DFT results

| crystal | symmetry | system | method | remark | result | measured |
|---|---|---|---|---|---|---|
| Zr2Sn | P63/mmc, no. 194 | Hf_{Zr} (11-fold site), on 1 of 24 sublattice sites | BEEF-vdW | - | near-Fermi-level density of states (DOS, window half-width ≈ 0.4 eV) 0.686 states/eV per atom | - |
| RaCoTeO6 | C2 | - | r2SCAN+U | - | abs(m_spin) on Co (SOC) 0.97 μB | - |
| CaGa2O4 | P21/c | Ca vacancy, site 4e at -0.0 0.21 0.13, in the growth that favours it most | r2SCAN with HSE06 band edges | - | E_f(q = +2, EF = E_VBM) 2.87 eV; E_f(q = 0, EF = E_VBM) 5.27 eV; E_f(q = -1, EF = E_VBM) 5.81 eV; E_f(q = -2, EF = E_VBM) 7.86 eV | - |
| Li2IrGa | F-43m, no. 216 | - | DFT (r2SCAN) | - | elastic tensor component C11 133 GPa; elastic tensor component C12 91.8 GPa; elastic tensor component C44 73.0 GPa | - |
| AuAg2 | C2/m, no. 12 | - | OFR2 | - | volume 17 Å^3/atom | - |
| Cs2LiVO4 | Cmc21, no. 36 | - | DFT (r2SCAN) | - | volume 19 Å^3/atom | volume 19.02 Å³/atom (diffraction) |
| Si36.36O45.45N18.18 glass | - | Te_{Si} | hybrid DFT (HSE06) | this method missed its lab check in oxides; a learned potential made the glass; HSE06 spreads holes too much in silica; often inside a band | 1σ site-to-site variation in the vertical trap level above EV, charge state change 0 to +1 0.14 eV; 1σ site-to-site variation in the vertical trap level above EV, charge state change 0 to -1 0.43 eV | - |
| HfSeTe | P3m1, no. 156 | P = 6 GPa | DFT (LDA) | - | near-Fermi-level density of states (DOS, window half-width ≈ 0.2 eV) 0.302 states/eV per atom | - |
| Ba3WO6 | R-3 | at 300 K | DFT (r2SCAN) | - | frequency ω at which the normalized cumulative κL of 100 nm grains reaches 50% 40 cm⁻¹; frequency ω at which the normalized cumulative κL of 100 nm grains reaches 90% 128 cm⁻¹ | - |
| SrCaO2 | P-3m1, no. 164 | P-3m1 ordering, 38% unlike pairs | M06-2X | - | calculated electronic band gap 7.2 eV | - |
| CsOH (cesium hydroxide) | Pnma, no. 62 | - | DFT (r2SCAN) | - | high-frequency dielectric constant ε∞ 2.77; lattice contribution to the static dielectric constant 8.82; refr. index 1.66; refractive index anisotropy (Δn) 0.010; sub-bandgap reflectance 0.062; αe 4.93 Å³ per formula unit | - |
| Rb2GeF4 | Cmcm, no. 63 | - | DFT (r2SCAN) | - | electron density-of-states effective mass 2.1 m₀; effective conduction band density of states (300 K) 7.5e+19 cm^-3; energy offset of the second conduction band from the first 1.03 eV; hole eff. mass 1.8 m₀; valence-band density-of-states effective mass 3.3 m₀; Nv at 300 K 1.5e+20 cm^-3 | - |
| Bi3SbTe6 | R-3m, no. 166 | evaluated at temperature T = 300 K | r2SCAN+rVV10 | - | phonon thermal conductivity 1.2 W/m·K; κ_lat without phonon-isotope scattering 1.2 W/m·K; lattice thermal conductivity including grain-boundary scattering (100 nm grains) 0.89 W/m·K; lattice thermal diffusivity (D_lat) 1.1 mm²/s; volumetric heat capacity at constant volume 1.18 MJ/(m³ K); heat-capacity-weighted anharmonic linewidth (% of frequency) 2.6 | Bi1.5Sb0.5Te3 (alloy, R-3m): thermal conductivity 0.79 W/(m K) (single crystal, in the basal plane, 298 K, lattice part, p-type) |
| CaVAsO6 | P-31c, no. 163 | v_{O}, in the growth limit that most favours this defect | r2SCAN with HSE06 band edges | further charges may be stable; By its imaginary polar vibration the perfect crystal would distort at 0 K, and these numbers are for the undistorted form | defect formation enthalpy with the Fermi energy at midgap -1.09 eV | - |
| VAl12 | Im-3 | - | DFT (r2SCAN) | - | elastic tensor component C11 162 GPa; elastic tensor component C12 54.1 GPa; elastic tensor component C44 51.2 GPa | - |
| BaAg2GeSeS3 | P1, no. 1 | mobile holes (h⁺) | r2SCAN + SOC | The undoped crystal's own electrons and holes change the coefficient by 10 μV/K or more up to 10¹⁸ per cm³ at 900 K, and the second set's often at heavier doping and lower temperature too. Those values hang on the gap, and on giving electrons and holes the same relaxation time. r2SCAN usually makes a gap too narrow. HSE06 gives these bands a gap of 1.46 eV | Seebeck coefficient at 300 K and a carrier concentration of 1e+18 cm⁻³ 396 μV/K; Seebeck coefficient at 300 K and a carrier concentration of 1e+19 cm⁻³ 206 μV/K; Seebeck coefficient at 300 K and a carrier concentration of 1e+20 cm⁻³ 66 μV/K | - |